DFT results

[DFT (r2SCAN)] hexagonal magnesium sulfide (space group #186): heat of formation = -1.65 eV per atom; vs experimental value: MgS (Fm-3m): formation enthalpy = -346 kJ/mol (298.15 K)
[DFT (r2SCAN)] trigonal YCuCl (space group #164): smallest eigenvalue of the plasma frequency tensor = 0.16 eV, solar absorptance of a flat surface = 57 %, second-highest principal plasma energy divided by the highest = 1
[PBEsol with the coupling to phonons] SrPt2 (space group Fd-3m): electronic heat capacity coefficient γel = 8.61 mJ/(mol K²)
[WC] KSrFe4As4 (space group C2/m): computed energy band gap = 0.00 eV
[DFT (r2SCAN)] rhombohedral Ca7Gd2O10 (space group #166): V/N = 14.6 Å³/atom
[Vashishta (force field)] zinc-blende indium phosphide, (111) biaxial strain, ε = -1.5%: V/N = 24.8 Å³/atom; vs experimental value: unstrained InP (F-43m): volume = 25.41 Å³/atom (diffraction)
[G0W0 with spin-orbit coupling] Bi2Si6O15 (space group P63/m): computed energy band gap = 6.92 eV
[PBE0@PBE] dolomite-type CdMgC2O6: computed energy band gap = 6.48 eV
[r2SCAN+rVV10] orthorhombic AgPb2SbTe4 (space group #65): density = 7.70 g cm⁻³, energy above the convex hull of competing phases = 52 meV/atom, energy of cohesion = 3.02 eV per atom, N(EF) = 0.03 per eV per atom
[DFT (r2SCAN)] IrIn4 (space group Im-3m): heat of formation = -0.10 eV per atom
[DFT (r2SCAN)] tetragonal Pd5SnSi (space group #123): net magnetic moment μ = 0.00 μB/atom
[DFT (r2SCAN)] rhombohedral potassium tantalate (space group #148): density = 5.85 g cm⁻³, energy above the convex hull of competing phases = 50 meV/atom, energy of cohesion = 6.32 eV per atom; vs experimental value: KTaO3 (cubic, Pm-3m): density = 7.015 g/cm³ (single crystal)
[DFT (r2SCAN)] monoclinic Bi2MgS4 (space group #12): density = 5.13 g cm⁻³, energy above the convex hull of competing phases = 9 meV/atom, energy of cohesion = 3.35 eV per atom
[DFT (r2SCAN)] orthorhombic gallium antimonate (space group #30): V/N = 10.6 Å³/atom
[DFT (r2SCAN)] O3-NaCoO2 (space group R-3m): bulk elastic modulus = 160 GPa
[VASP (PBEsol with hybrid band edges)] beryllium-doped GaAs with a dopant concentration of 10^19.9 cm⁻³, annealed at 350 °C after growth at 1000 °C, an anion share of 0.5 and a hydrogen partial pressure of 10^−3.5 bar (remark: in holes, at the solubility limit): log₁₀(doping limit/cm⁻³) = 20.23
[DFT (r2SCAN)] monoclinic SrLaCuCrO5 (space group #12): net magnetic moment μ = 0.00 μB/atom
[r2SCAN+rVV10] KAc2CuSe4 (space group I-42d): density = 6.48 g cm⁻³, energy above the convex hull of competing phases = 43 meV/atom, energy of cohesion = 4.74 eV per atom
[PW91] D022 vanadium trialuminide (space group #139): avg. Fermi velocity vF = 2.120 10⁵ m/s
[vdW-DF-C09] trigonal Cs3SnPb2Br9 (space group #164): effective mass of electrons = 0.15 m_e
[derived from a calculation of effective masses (r2SCAN on HSE06's structure, without spin-orbit coupling)] monoclinic K2LuScS4 (space group #10): r2SCAN ratio of the larger to the smaller of the average electron and hole effective masses = 1.01
[r2SCAN+rVV10] monoclinic RbNbSeS2 (space group #9): density = 3.95 g cm⁻³, energy of cohesion = 4.52 eV per atom
[DFT (PBE)] tetragonal CdZnSi2As4 (space group #121): V/N = 23.5 Å³/atom
[PET-OMat-S+D3(BJ) (machine-learned potential)] trigonal BeZnSeTe (space group #156), (0001) biaxial strain, ε = -1%: V/N = 21.8 Å³/atom